Simulation summary

CsZn2BO3Cl2 (space group R32) (-1.5% biaxial strain in the (0001) plane, other dimensions held) was studied in GW (G0W0@HSE06), where its calculated smallest valence-to-conduction band gap at the same k-point equals 7.502 eV.

Ca2MgS3 (space group Immm) was studied in HSE06, where its calculated smallest valence-to-conduction band gap at the same k-point equals 4.270 eV.

AgRhSe2 (space group R-3m) (on the lattice of NaRhSe2) was studied in HSE06, where its calculated smallest valence-to-conduction band gap at the same k-point equals 1.275 eV.

Within HSE06, TaIrGe (space group F-43m) (+2% biaxial strain in the (110) plane, other dimensions held) is found to have a calculated smallest valence-to-conduction band gap at the same k-point of 2.313 eV.

C18H14O2Se2 (space group P-1) (+0.75% biaxial strain in the (010) plane) was studied in HSE06+D3(BJ), where its calculated smallest valence-to-conduction band gap at the same k-point equals 1.524 eV.

The (101) surface of BaCaPb (space group P4/nmm) (8.9 Å film) was studied in r²SCAN (remark: doubtful: the gap is so narrow that the bands may be crossed or inverted), where its calculated smallest valence-to-conduction band gap at the same k-point equals 0.290 eV.

Within B3LYP, CdV2O6 (space group Amm2) is found to have a calculated smallest valence-to-conduction band gap at the same k-point of 3.685 eV.

AgGaOS (space group P2_1/c) was studied in r²SCAN, where its calculated smallest valence-to-conduction band gap at the same k-point equals 1.074 eV.

HfTi7O16 (space group P1) (-1% uniaxial strain along [001]) was studied in HSEsol, where its calculated smallest valence-to-conduction band gap at the same k-point equals 3.843 eV.

Within DD-r2SCANH, elpasolite Cs2KGaF6 is found to have a calculated smallest valence-to-conduction band gap at the same k-point of 11.78 eV.

CaMg3P2N6 (space group P1) was studied in HISS+SOC, where its calculated smallest valence-to-conduction band gap at the same k-point equals 6.179 eV.

Cd2ZnS2Te (space group P3m1) was studied in HSE06, where its calculated smallest valence-to-conduction band gap at the same k-point equals 0.541 eV, its hole effective mass (harmonic mean over directions) equals 0.283 mₑ, its GH equals 19.39 GPa, its VRH-averaged elastic modulus E equals 51.80 GPa, its elastic tensor component C11 equals 78.87 GPa and its elastic tensor component C12 equals 36.72 GPa.

ZnSiN2 (space group P3m1) (+0.75% uniaxial strain along [11-20]) was studied in r²SCAN, where its calculated smallest valence-to-conduction band gap at the same k-point equals 1.130 eV.

Within HSE06, Li2HfF6 (space group P-31m) (at 3 GPa) is found to have a calculated smallest valence-to-conduction band gap at the same k-point of 10.11 eV.

RbRhTe2 (space group P-3m1) was studied in GW (G0W0@r2SCAN), where its calculated smallest valence-to-conduction band gap at the same k-point equals 1.498 eV.

ordered Si0.5Sn0.5 (space group P-6m2) (at 1 GPa) was studied in r2SCAN-L, where its calculated smallest valence-to-conduction band gap at the same k-point equals 0.385 eV.

Na2PbSe2O8 (space group R-3m) was studied in DD-RSH-CAM, where its calculated smallest valence-to-conduction band gap at the same k-point equals 7.489 eV.

Within PBEsol, the RbBrF6(11-20) surface (space group R-3m) (7.8 Å film) is found to have a calculated smallest valence-to-conduction band gap at the same k-point of 3.909 eV.

Within WC, Pb2MgS3 (space group P-3m1) is found to have a calculated smallest valence-to-conduction band gap at the same k-point of 0.779 eV.

BaCaCdTe3 (space group Cmcm) was studied in HSE06, where its calculated smallest valence-to-conduction band gap at the same k-point equals 2.364 eV.

Within HSE06, a two-dimensional crystal of TiSn3Se8 (+1.5% uniaxial strain in its plane, at right angles to a shortest lattice vector, other dimensions held) is found to have a calculated smallest valence-to-conduction band gap at the same k-point of 1.227 eV, an E_strain of 1.804 meV per atom and a 2D uniaxial stress σ (positive in tension) of 0.930 N/m.

Within HSE06, RbCdCl2Br (space group P4/mmm) (+2% uniaxial strain along [001]) is found to have a calculated smallest valence-to-conduction band gap at the same k-point of 3.190 eV, a hole effective mass (harmonic mean over directions) of 0.580 mₑ, an E_strain of 1.420 meV per atom and a σ (uniaxial, tension positive) of 0.797 GPa.

A sheet of InAt3 (space group C2/m) (1 layer) was studied in r2SCAN+D3(BJ), where its calculated smallest valence-to-conduction band gap at the same k-point equals 1.849 eV.

GeH2I2 (space group C2/m) was studied in rVV10 (remark: doubtful: it relaxed to a cell whose proportions differ from the given one's by over 8%), where its calculated smallest valence-to-conduction band gap at the same k-point equals 2.411 eV.

Within HSE06, Cs2Sn2Cl5I (space group Amm2) is found to have a calculated smallest valence-to-conduction band gap at the same k-point of 1.945 eV.

Within r²SCAN, Ca4HgO5 (space group I4/m) is found to have a calculated smallest valence-to-conduction band gap at the same k-point of 2.228 eV.

Within HSE06, Sr2Ge3Se8 (space group C2/m) is found to have a calculated smallest valence-to-conduction band gap at the same k-point of 0.660 eV.

SrIn2O4 (space group Pnma) was studied in HSE06, where its calculated smallest valence-to-conduction band gap at the same k-point equals 3.548 eV. Measurements on SrIn2O4 (Pnma) find a band gap of 3.6 eV (tunnel structure).

CaTlSeI (space group R3m) was studied in LDA, where its calculated smallest valence-to-conduction band gap at the same k-point equals 2.253 eV.

ZnIn2GeO6 (space group P-3m1) was studied in HSE06+D3(BJ), where its calculated smallest valence-to-conduction band gap at the same k-point equals 0.740 eV.

Cd4SSe2Te (space group P-4m2) was studied in HSE06, where its calculated smallest valence-to-conduction band gap at the same k-point equals 1.396 eV.

tetradymite-type Bi2Se2Te (+1.2% shear strain between [1-100] and [11-20]) was studied in DD-r2SCANH, where its calculated smallest valence-to-conduction band gap at the same k-point equals 1.204 eV. Experimentally, unstrained Bi2Se2Te (alloy, R-3m) has a band gap of 0.25 eV (ARPES at 10-80 K).